Calculated properties

Cu6Zn5Si (Cmmm, No. 65) was studied in r2SCAN, where its volume equals 12.4 Å³/atom.

Sc5Si2Se2 (Cmce, No. 64) was studied in r2SCAN, where its volume equals 19.3 Å³/atom.

GaSnBi (I4mm, No. 107) ((100) in-plane biaxial strain of +0.5%) was studied in PBEsol, where its volume equals 25.0 Å³/atom.

Within PBEsol, LiK2F6 (P-62m, No. 189) is found to have a volume of 13.9 Å³/atom.

C7H8N4S (P2_1, No. 4) was studied in MACE-MPA-0+D3(BJ) (machine-learned potential), where its volume equals 10.6 Å³/atom. When it is measured, the volume is 10.49 Å³/atom (296 K, diffraction).

Within r2SCAN, CaScAlSiO6 (P2_1/c, No. 14) is found to have a volume of 11.7 Å³/atom.

Within LDA, MgCu2F6 (P-31m, No. 162) is found to have a volume of 10.5 Å³/atom.

Within PBEsol, SrCaAg2Ni2Si4 (C222) is found to have a volume of 17.2 Å³/atom.

Within PBEsol, La2Y4Li5Ag (I4/mmm, No. 139) is found to have a volume of 25.3 Å³/atom.

K3PdCl5 (P4/mbm) was studied in r2SCAN+rVV10, where its volume equals 27.0 Å³/atom.

Within r2SCAN, CaMg3Ir (P2_1/m, No. 11) is found to have a volume of 22.7 Å³/atom.

Within r2SCAN+rVV10, scheelite-type SrMoO4 is found to have a volume of 14.4 Å³/atom. Measurements on SrMoO4 (I41/a) find a volume of 14.64 Å³/atom (298 K, diffraction).

Within SevenNet-0 (machine-learned potential), V2NbIr3 (P4/mmm, No. 123) is found to have a volume of 14.8 Å³/atom.

Gd3SbO3 (C2/m, No. 12) (under 10 GPa pressure) was studied in r2SCAN (remark: not the ground state), where its volume equals 17.7 Å³/atom. When Gd3SbO3 (C2/m) at ambient pressure is measured, the volume is 19.30 Å³/atom (293 K, diffraction).

MgCdHgZnS4 (I-4) was studied in r2SCAN, where its volume equals 23.2 Å³/atom.

Within r2SCAN, NbAsS (Immm, No. 71) (under uniaxial strain of +3% in the [001] direction) is found to have a volume of 17.8 Å³/atom.